Task: estimate the optB88-vdW result for celestine (strontium sulfate).
Answer: volume 12.9 Å³ per atom
In the lab, it shows a volume of 12.83 Å³/atom (diffraction).

Q: What does r²SCAN with HSE06 band edges give for Sc-site Co (Co_Sc) in 2H-copper scandium oxide (P6_3/mmc, hexagonal)?
A: The zero phonon line (hole capture at charge -2) is 3.43 eV, the relaxation energy (hole capture at charge -2) is 0.43 eV, the mean phonon energy (hole capture at charge -2) is 56 meV, the lower bound on the Huang Rhys factor (hole capture at charge -2) is 7.6, the classical barrier to nonradiative capture (hole capture at charge -2) is 5.29 eV and the emission peak if radiative (hole capture at charge -2) is 3.00 eV.

Q: What does HSE06 give for Sn-site Sb (Sb_Sn) in orthorhombic ordered Sn0.875Ge0.125O2 (Immm, orthorhombic) (crystallographic site 2a located at 0, 0, 0)?
A: The transition level above valence band (+1/0) is 2.81 eV and the transition level below conduction band (+1/0) is 0.02 eV.

Q: What does PET-OMat-S (machine-learned potential) give for tetragonal HfZrSi (P4/nmm, tetragonal)?
A: The lowest optical phonon at the zone centre (negative if imaginary) is 92.98 cm⁻¹.